First-principles data

chalcopyrite GaCuTe2 in I-42d, temperature: 300 by Boltzmann equation in PBEsol → mean lattice thermal conductivity at 300 K by the Boltzmann equation in PBEsol 12.86 W/(m K), lattice thermal conductivity in its worst direction at 300 K by the Boltzmann equation in PBEsol 12.79 W/(m K), ratio of the best direction's lattice thermal conductivity to the worst's at 300 K by the Boltzmann equation in PBEsol 1.01, mean width of the phonons, as a share of their frequency, at 300 K by the Boltzmann equation in PBEsol 1.01 %, share of the lattice thermal conductivity that is tunnelling between modes at 300 K by the Boltzmann equation in PBEsol 1.43 %; vs measured: thermal conductivity 6.7 W/(m K) (300 K, less the electrons' part, lattice part)
BeZn3Te4 in P-43m, temperature: 300, grain: 20 by Boltzmann equation in PBEsol → mean lattice thermal conductivity at 300 K by the Boltzmann equation in PBEsol 16.45 W/(m K), lattice thermal conductivity in its worst direction at 300 K by the Boltzmann equation in PBEsol 16.45 W/(m K), ratio of the best direction's lattice thermal conductivity to the worst's at 300 K by the Boltzmann equation in PBEsol 1.00, mean width of the phonons, as a share of their frequency, at 300 K by the Boltzmann equation in PBEsol 0.76 %, share of the lattice thermal conductivity that is tunnelling between modes at 300 K by the Boltzmann equation in PBEsol 0.79 %, mean lattice thermal conductivity in grains of 20 nm at 300 K by the Boltzmann equation in PBEsol 2.64 W/(m K)